Simulation summary

Task: estimate the PBEsol result for Co2FeSi [P4/mmm].
Answer: electron-phonon resistivity at 300 K 13 uOhm cm

Task: estimate the r²SCAN result for ZrWN [P31m].
Answer: electron-phonon resistivity at 300 K 38 uOhm cm

Task: estimate the r²SCAN result for CaLaCuSi3 [Fmmm].
Answer: electron-phonon resistivity at 300 K 46 uOhm cm

Q: What does r²SCAN give for Ca2Cu5Al5 [Pmmm]?
A: The electron-phonon resistivity at 300 K is 13 uOhm cm.

Q: What does PBEsol give for Mg3RhCu2 [P4/mmm]?
A: The electron-phonon resistivity at 300 K is 7 uOhm cm.

Q: What does r²SCAN give for Nd2NiSb4 [P-4m2]?
A: The electron-phonon resistivity at 300 K is 32 uOhm cm.

Q: What does r²SCAN give for Sc3Se4 [Cmmm]?
A: The electron-phonon resistivity at 300 K is 28 uOhm cm.

Q: What does PBEsol with spin–orbit coupling give for CaLaPt2 [Amm2]?
A: The electron-phonon resistivity at 300 K is 21 uOhm cm.

Task: estimate the PBEsol result for MgScSn2 [P4/mmm].
Answer: electron-phonon resistivity at 300 K 20 uOhm cm

Q: What does PBEsol with spin–orbit coupling give for PdTe2 [P-3m1]?
A: The electron-phonon resistivity at 300 K is 21 uOhm cm.
As measured, it has a resistivity of 60 μΩ cm (CdI2 type, ceramic, 300 K, electrical resistivity).

Task: estimate the r²SCAN result for La2Rh2Ga [Cmce].
Answer: electron-phonon resistivity at 300 K 160 uOhm cm

Q: What does PBEsol give for Ti2NbPd [Fm-3m]?
A: The electron-phonon resistivity at 300 K is 36 uOhm cm.

Task: estimate the r²SCAN result for Ru3Al2B2 [Cmmm].
Answer: electron-phonon resistivity at 300 K 42 uOhm cm

Q: What does PBEsol give for HfPdTe4 [P-3m1]?
A: The electron-phonon resistivity at 300 K is 38 uOhm cm.

Task: estimate the PBEsol result for NbWMo4 [P3m1].
Answer: electron-phonon resistivity at 300 K 5 uOhm cm

Task: estimate the PBEsol result for La3AuN3 [P4/mmm].
Answer: electron-phonon resistivity at 300 K 25 uOhm cm

Task: estimate the r²SCAN result for Sr3ZnIn [Cmcm].
Answer: electron-phonon resistivity at 300 K 71 uOhm cm

Q: What does r²SCAN give for hcp metallic rhodium [P6_3/mmc] (pressurized to 8 GPa)?
A: The electron-phonon resistivity at 300 K is 8 uOhm cm.
Experiment gives Rh (fcc, Fm-3m) at ambient pressure a resistivity of 4.3 μΩ cm (273 K).

Task: estimate the r²SCAN result for Ca2Cu [I4/mmm].
Answer: electron-phonon resistivity at 300 K 15 uOhm cm

Task: estimate the r²SCAN result for MgRh2PtB [P4/mmm].
Answer: electron-phonon resistivity at 300 K 28 uOhm cm